DFT results

## KNaCu2O4 (potassium sodium copper oxide) (Pmmn)
r²SCAN+U results
computed lowest direct bandgap: 1.64 eV

## CsRbK2I4 (P2/m)
HSE06+BSE results
BSE refractive index at 589 nm: 1.920

## AlCaSiO4F (C2/c), conduction electrons
r²SCAN with spin–orbit coupling results
(PF/τ)_max (300 K): 2.9 ×10¹⁰ W/(m K² s)
(PF/τ)_max (600 K): 8.1 ×10¹⁰ W/(m K² s)
(PF/τ)_max (900 K): 15 ×10¹⁰ W/(m K² s)

## Sc5Pb3 intermetallic (P63/mcm)
vdW-DF2 results
E_f: -0.33 eV per atom
observed: formation enthalpy = -490.4 kJ/mol, or -0.6353 eV/atom (high-temperature direct synthesis calorimetry)

## FePd intermetallic (Pmma)
DFT-PBEsol results
bulk modulus B: 192 GPa

## CuIn5Te8 (copper indium telluride) (P-42m), at 600 kelvin
r²SCAN+rVV10 results
lattice thermal conductivity κ_L: 1.1 W/(m K)
κ_L (isotopically pure): 1.1 W/(m K)
lattice thermal conductivity including grain-boundary scattering (100 nm grains): 0.83 W/(m K)
thermal diffusivity of the lattice: 0.92 mm²/s
isochoric volumetric heat capacity: 1.20 MJ/(m³ K)
mode-heat-capacity-weighted average anharmonic linewidth as a percentage of frequency: 5.0

## C28H36S2 (P-1)
r²SCAN+rVV10 shifted to the HSE06 gap results
long-wavelength refractive index: 1.84
electronic contribution to the dielectric constant: 3.38
n at 589 nm: 1.92
long-wavelength Δn: 0.435
birefringence (λ = 589 nm): 0.561
Abbe no.: 12

## CaNiPtO4 (calcium nickel platinum oxide) (Imma)
r²SCAN+U results
shortest Pt–O bond length: 2.03 angstrom
shortest Ni–O bond length: 2.08 angstrom
shortest Ca–O bond length: 2.17 angstrom

## BaGe2P2 (C2/m)
r²SCAN+rVV10 results
cell volume per atom: 23.3 Å³ per atom
observed: BaGe2P2 (P42mc): volume = 24.66 Å³/atom (diffraction)

## Pnma IrSi(101) on R-3c LaAlO3(11-20)
r²SCAN+rVV10 results
remark: this method failed a lab check: work of separation
separation work: 1.65 J m-2

## Mg2Ag3SbO6 (R-3c), (01-12) surface
DFT (r2SCAN) results
surface energy σ: 1.22 J m-2

## BaLaAgTe3 (barium lanthanum silver telluride) (Cmcm), at 300 kelvin
r²SCAN+rVV10 results
median group velocity of heat-carrying phonons along the direction of highest thermal conductivity: 1.4 km s⁻¹
median heat-carrier lifetime in the most thermally conductive direction: 8.8 ps